Computed values

amorphous ITZO (In:Sn:Zn = 38:36:26)
functional: r2SCAN+rVV10
remark: a learned potential made the glass; this method failed its lab check; its conductivities tend to be low
Allen–Feldman thermal conductivity κAF at T = 600 K: 0.896 W/m·K

Pt8Rh2Cr (No. 12)
functional: r2SCAN meta-GGA
C44: 119 GPa
C55: 79.7 GPa
C66: 120 GPa
C15: -15.4 GPa
C25: 0.8 GPa
C35: 14.5 GPa

BiLuC3N6 (No. 146), under biaxial strain of +1% in the (0001) plane
functional: GGA-PBEsol
atomic volume: 16.5 Å3/atom

bismuth oxyiodide/tungsten disulfide heterobilayer
functional: HSE06 with r2SCAN's spin-orbit shift
calculated bandgap of WS2: 2.044 eV
calculated bandgap of BiOI: 2.015 eV

Bi2Ba5OS (No. 123)
functional: r2SCAN shifted to the HSE06 gap with spin–orbit coupling
calculated absorption edge offset above Eg: 0.11 eV
lowest photon energy with direct absorption coefficient α_dir ≥ 10 μm⁻¹: 1.67 eV
589 nm absorption coefficient due to k-conserving transitions: 20 per μm
η_max of an ideal 0.5 μm thick solar cell (direct transitions only): 13.5 %

VFeCoBe (F-43m)
functional: r2SCAN meta-GGA
vanadium 3d occupation number per atom: 3.9
normalized first moment of the occupied V 3d projected density of states about the VBM: -2.94 eV
iron 3d occupation number per atom: 6.9
normalized first moment of the occupied Fe 3d projected density of states about the VBM: -2.06 eV
cobalt 3d occupation number per atom: 7.8
normalized first moment of the occupied Co 3d projected density of states about the VBM: -2.53 eV

BiLiKCs (No. 160)
functional: r2SCAN+rVV10 shifted to the HSE06 gap
n(E ⊥ c) at 589 nm: 3.42
c-axis refractive index at 589 nm: 2.83

ordered TiZrGe0.5Si0.5 (No. 99)
functional: GGA-PBEsol
lowest zone-center optical phonon frequency (negative if imaginary): 115.9 1/cm
phonon-limited in-plane resistivity ρab at 300 K: 39.04 μΩ·cm
c-axis ρe-ph at 300 K: 43.17 μΩ·cm
electron-phonon coupling strength λ: 0.474
electron mean free path (EMFP) at 300 K: 4.258 nm

Ca3Ga2Sn4 (C2/m)
functional: r2SCAN meta-GGA
gallium 4s occupation number per atom: 1.3
normalized first moment of the occupied Ga 4s projected density of states about EF: -6.61 eV
gallium 4p occupation number per atom: 2.2
normalized first moment of the occupied Ga 4p projected density of states about EF: -3.80 eV
tin 5s occupation number per atom: 1.5
normalized first moment of the occupied Sn 5s projected density of states about EF: -7.53 eV

Rh2MnTa (No. 123)
functional: MACE-MPA-0 (machine-learned potential)
arithmetic mean of the Voigt and Reuss shear moduli: 98.22 GPa
Hill-averaged Young's modulus: 255.9 GPa
C11: 283.1 GPa
C12: 151.7 GPa
C13: 183.4 GPa
C33: 372.2 GPa

amorphous silicon lanthanum tellurium oxide (Si0.36La0.14Te0.5O1.93)
functional: r2SCAN+rVV10
remark: a learned potential made the glass; this method failed its lab check; its conductivities tend to be low
Allen–Feldman thermal conductivity κAF at T = 600 K: 0.597 W/m·K

Pb2PdSe2O6Cl2 (No. 14)
functional: HSE06 hybrid DFT
calculated minimum direct band gap: 3.26 eV
calculated electronic band gap Eg with SOC included: 2.96 eV
calculated SOC-corrected minimum direct gap: 3.21 eV
expt.: band gap = 1.96 eV (powder, diffuse reflectance absorption edge)